Calculated properties

Calculations on Mn2Nb2O9 in P1 with a Pourbaix diagram (r2SCAN+U, with tabulated energies of ions and oxides) yield a worst-case fractional loss of atoms except O and H by dissolution or volatilisation at pH 0 for potentials from 1.23 to 1.8 V of 50 % and a worst-case Pourbaix instability (pH = 0, E = 1.23 to 1.8 V) of 0.14 eV/atom.